Compound & Space group & System & Theory & Result & lab value \\
\hline
AlRuVO$_{5}$ & P2$_{1}$/c & - & r2SCAN+U & largest atomic magnetic moment 0.79 μ_B; net magnetization 0.00 T; absolute spin polarisation at the Fermi level 100 % & - \\
Pd$_{2}$CrTe$_{4}$ & C2/m & spins up-up-down-down & GGA-PBEsol & net magnetization 0.00 μB/atom & - \\
Mg$_{2}$AgIn$_{2}$ & Amm2 & - & r²SCAN & unscreened Drude plasma energy 7.92 eV; minimum Drude plasma frequency over polarization directions 7.34 eV; first (lowest) plasmon energy 10.68 eV; localized surface plasmon resonance quality factor −ε$_{1}$/ε$_{2}$ at 633 nm 1.0; α$_{s}$ (opaque sample) 17 %; VLT (10 nm film) 15 % & - \\
Y7PdBr12 & R-3 & - & r2SCAN+rVV10 & number of electrons in occupied 4d states per Y atom 1.8; normalized first moment of the occupied Y 4d projected density of states about the VBM -3.21 eV; number of electrons in occupied 4d states per Pd atom 8.9; normalized first moment of the occupied Pd 4d projected density of states about the VBM -4.15 eV; number of electrons in occupied 4p states per Br atom 5.4; normalized first moment of the occupied Br 4p projected density of states about the VBM -5.46 eV & - \\
Ba$_{3}$In$_{2}$O$_{6}$ & I4/mmm & interstitial oxygen ($\mathrm{O_{i}}$) diffusion, ion charge: -2, path: the easiest & HSE06 on a learned potential's paths & migration barrier 0.87 eV & - \\
BGaAl$_{3}$As$_{5}$ & Imm2 & - & SevenNet-0 (machine-learned potential) & Debye temperature from elastic constants 328.0 K & - \\
P-4m2 Si3Ge(110) [diamond structure (100)] on Fm-3m CdO(100) & - & - & r2SCAN+rVV10 & shortest distance across the interface 1.67 Å & - \\
Sr$_{2}$Pd$_{2}$Ag & Immm & - & r²SCAN & elastic stiffness C44 18.2 GPa; elastic stiffness C55 18.8 GPa; elastic stiffness C66 35.0 GPa & - \\
Nb$_{2}$NiAu & P4/mmm & - & r²SCAN & niobium 4d density of states at the Fermi energy per eV per niobium atom 0.77; nickel 3d density of states at the Fermi energy per eV per nickel atom 0.70; gold 5d density of states at the Fermi energy per eV per gold atom 0.16 & - \\
NaBa$_{4}$Pu$_{3}$O$_{12}$ & C2/m & - & HSE06 & theoretical bandgap 2.74 eV & - \\
VRu$_{6}$Si$_{5}$ & Cmmm & - & r²SCAN & largest local spin moment inside an integration sphere 1.04 μ_B & - \\
CCl$_{3}$F$_{3}$Si & C2/m & +0.8% uniaxial strain along [100] & rVV10 & mean atomic volume 20.2 A^3/atom & unstrained CCl3F3Si (C2/m): volume 21.24 Å³/atom (diffraction) \\